LaCuAuGaGe (Imm2) (1 + 1 superlattice) was studied in BLYP, where its computed band gap equals 0.00 eV.
Within HSE06 hybrid DFT, Pb3FeNb2O9 (P-3m1) (cell parameters taken from Ba3FeNb2O9) (remark: doubtful) is found to have a computed band gap of 1.14 eV.
Sr2Cu3In (Fmmm) was studied in r2SCAN meta-GGA, where its computed band gap equals 0.00 eV.
Mg2Zn3CdSe2Te4 (C2) was studied in HSE06 hybrid DFT, where its computed band gap equals 2.07 eV.
Within HSE06 hybrid DFT, Chevrel phase CaMo6Se8 is found to have a computed band gap of 0.00 eV.
Within r²SCAN+D3(BJ), Ca2Zn3SSe4 (R3m) is found to have a computed band gap of 1.95 eV.
Within r²SCAN+rVV10, AgPSe2 (P2_12_12_1) is found to have a computed band gap of 1.33 eV.
Within rVV10, Sc3OsRuAu (I4/mmm) is found to have a computed band gap of 0.00 eV.
Within DD-RSH-CAM, C8H10N2O6 (P1) (at 1.5 GPa) is found to have a computed band gap of 6.68 eV.
Sr2InRhO6 (Fm-3m) was studied in HSE06 hybrid DFT, where its computed band gap equals 1.22 eV.
Within r²SCAN+U, β-Cu2P2O7 (C2/m) is found to have a computed band gap of 2.50 eV.
Within r²SCAN+U, RbFeF4 (Pbcm) is found to have a computed band gap of 3.57 eV.
Within DD-RSH-CAM, NaLiZnO2 (P3m1) is found to have a computed band gap of 5.10 eV.
Within HSE06 hybrid DFT, Sr4CdSnP2As2 (Pm) is found to have a computed band gap of 1.17 eV.
monoclinic GdNbO4 was studied in r2SCAN meta-GGA, where its computed band gap equals 4.14 eV. In the lab, GdNbO4 (C2/c) shows a band gap of 4.93 eV (monoclinic fergusonite, powder, UV-vis diffuse reflectance).
Within HSE06 hybrid DFT, CuCoS2 (R-3m) is found to have a computed band gap of 1.32 eV.
Within HSE06 hybrid DFT, YScF6 (Fm-3m) (cell parameters taken from YGaF6) is found to have a computed band gap of 9.81 eV.
Within HSE06 hybrid DFT, stannite-type Cu2CdSnTe4 is found to have a computed band gap of 0.71 eV.
ordered PbS0.6Se0.4 (Immm) was studied in HSE06 hybrid DFT, where its computed band gap equals 0.68 eV.
C14H11DyN2O11 (P-1) was studied in r²SCAN+rVV10 (remark: 4f levels left out), where its computed band gap equals 3.01 eV.
Within SCAN, NiAgCu2 (P2/m) (+1% equibiaxial strain in (100)) is found to have a computed band gap of 0.00 eV.
PdNiGe2 (P2_1/m) (uniaxial [001] strain of -3.6%) was studied in TASK, where its computed band gap equals 0.00 eV.
half-Heusler NbRhSn was studied in HSE06 hybrid DFT, where its computed band gap equals 1.31 eV.
Within HSE06 hybrid DFT, ScPdAg (Cmcm) (cell parameters taken from ScPdZn) is found to have a computed band gap of 0.00 eV.